DFT results

Compound  Space group  System  Functional  Remark  Result  expt.
L12 YIn3  -  biaxial ε_∥ = -3%, (001) plane  PBE  doubtful  ⟨v_F⟩ 6.791 10⁵ m/s  -
L12 AuCu3  Pm-3m, No. 221  -  PBEsol  doubtful  ⟨v_F⟩ 8.247 10⁵ m/s  -
cubic rhenium trioxide  Pm-3m, No. 221  biaxial ε_∥ = -3%, (111) plane  r2SCAN  -  ⟨v_F⟩ 9.107 10⁵ m/s; free-carrier plasma energy averaged over all directions 5.998 eV; in-plane Drude plasma frequency 5.909 eV; intraband plasma energy for polarisation parallel to the c axis 6.175 eV; (ρλ)_avg over directions 12.64 10⁻¹⁶ Ω m²; in-plane ρλ product 12.87 10⁻¹⁶ Ω m²  ReO3 (Pm-3m): plasma energy 5.5 eV (by Drude analysis of optical data, on a bulk sample); unstrained ReO3 (Pm-3m): plasma energy 5.5 eV
hexagonal tantalum phosphide  P63/mmc, No. 194  lattice fixed to that of VP  r2SCAN  doubtful  ⟨v_F⟩ 4.622 10⁵ m/s  -
tetragonal TaNbP2  P4/mmm, No. 123  -  r2SCAN  doubtful  ⟨v_F⟩ 6.844 10⁵ m/s  -
NiAs-type VP  P63/mmc  -  PBEsol  doubtful  ⟨v_F⟩ 2.422 10⁵ m/s  -
hexagonal LaAlSi  P-6m2, No. 187  lattice fixed to that of SrAlSi  PBE  -  ⟨v_F⟩ 4.206 10⁵ m/s  -
D022 vanadium trialuminide  -  uniaxially strained by -2.4% along [110]  PBE  -  ⟨v_F⟩ 2.180 10⁵ m/s; energy relative to the unstrained structure 8.110 meV/atom; uniaxial stress σ (positive in tension) -7.643 GPa  -
cubic RhGa3  Pm-3m, No. 221  -  PBE  doubtful  ⟨v_F⟩ 4.548 10⁵ m/s  -
L12 scandium trialuminide  -  -  LDA  doubtful  ⟨v_F⟩ 7.735 10⁵ m/s  -
NiAs-type titanium arsenide  P63/mmc, No. 194  -  r2SCAN  doubtful  ⟨v_F⟩ 2.896 10⁵ m/s  -
HfBr2  Fm-3m  -  LDA  doubtful  ⟨v_F⟩ 2.105 10⁵ m/s  -
InAl  Fd-3m  -  r2SCAN  doubtful  ⟨v_F⟩ 13.56 10⁵ m/s  -
rhombohedral In2NSb  R3m, No. 160  lattice fixed to that of In2NAs  BLYP  doubtful  ⟨v_F⟩ 4.674 10⁵ m/s  -
hexagonal close-packed lutetium  -  4 GPa  PBEsol  doubtful  ⟨v_F⟩ 3.246 10⁵ m/s  -
beta-PdCu  -  uniaxially strained by +2% along [110]  r2SCAN  -  ⟨v_F⟩ 4.180 10⁵ m/s; free-carrier plasma energy averaged over all directions 5.914 eV; (ρλ)_avg over directions 10.31 10⁻¹⁶ Ω m²; energy relative to the unstrained structure 2.219 meV/atom; uniaxial stress σ (positive in tension) 2.704 GPa  -
L11 PtCu  -  biaxial ε_∥ = +1%, (0001) plane  PBE  -  ⟨v_F⟩ 6.924 10⁵ m/s; energy relative to the unstrained structure 2.433 meV/atom  -
Cu3Au-type PtCu3  -  -  PBE  doubtful  ⟨v_F⟩ 5.388 10⁵ m/s  -
rhombohedral InAlNSb  R3m, No. 160  -  r2SCAN  doubtful  ⟨v_F⟩ 5.281 10⁵ m/s  -
L10 NiCu  -  -  r2SCAN  -  ⟨v_F⟩ 3.221 10⁵ m/s  -
PtCd  P4/mmm  -  r2SCAN  doubtful  ⟨v_F⟩ 11.12 10⁵ m/s  -
trigonal AuCu2In  P3m1, No. 156  -  rVV10  doubtful  ⟨v_F⟩ 8.628 10⁵ m/s  -
tetragonal TaGa3  I4/mmm, No. 139  -  WC  doubtful  ⟨v_F⟩ 3.744 10⁵ m/s  -
hexagonal nickel trialuminide  P-6m2, No. 187  -  PBEsol  doubtful  ⟨v_F⟩ 6.007 10⁵ m/s  -